Calculated properties

Crystal & Space group & System & Method & Remark & Result & lab value \\
\hline
orthorhombic CuGeO3 & - & -0.5% strain applied along the [010] axis & HSE06+D3(BJ) & not the ground state; without LO-TO splitting & top zone-centre optical mode 901 1/cm & unstrained CuGeO3 (orthorhombic, non-dimerized, Pmma): highest zone-centre phonon 890.9 cm⁻¹ (single crystal, inelastic neutron scattering) \\
K2Cu3RhF12 & C2 & - & r2SCAN & - & volume 15.2 Å³ per atom & - \\
SrAu2AgGe & Imm2 & - & r2SCAN & - & volume 22.2 Å³ per atom & - \\
MnPt3O6 & Cmmm & T = 300 K & r2SCAN+U & - & Λ_median of heat-carrying phonons 140 nm; median phonon group velocity (heat-carrying modes) 2.9 km s⁻¹; median τ of heat-carrying phonons 38 ps & - \\
CaTi2N3 & P-3m1 & - & PBEsol with the coupling to phonons & - & Sommerfeld coefficient 6.33 mJ/(mol K²) & - \\
Ti3TaNb2W3Al3 & Imm2 & +2% biaxial strain in the (001) plane, other dimensions held & PBEsol & - & strain-induced change in total energy 15.10 meV/atom; average in-plane normal stress (+ tensile, − compressive) 7.223 GPa & - \\
ZnInF5 & C2/c & - & r2SCAN & - & ΔE_hull 33 meV/atom; cohesion energy 3.86 eV per atom; mass per unit volume 4.84 g/cm³ & - \\
FePt2 & I4/mmm & - & r2SCAN & - & G-modulus 85 GPa; Young's modulus E 228 GPa & - \\
t-HfO2(001)/cubic ScN(100) & - & - & r2SCAN+rVV10 with HSE06 band edges & - & valence band offset (HfO2 relative to ScN) -3.01 eV; conduction band offset (HfO2 relative to ScN) 2.37 eV & - \\
Y2IrGe & P21/m & - & r2SCAN & - & G-modulus 31 GPa; Young's modulus E 83 GPa & - \\
ordered Cd0.125Zn0.875O & P3m1 & - & r2SCAN & - & net spin moment 0.00 μ_B/atom & - \\
HgSiSb2 & I-42d & - & HSE06+D3 & - & calculated lowest direct bandgap 0.44 eV; mass per unit volume 6.84 g/cm³; energy relative to competing phases 135 meV/atom & - \\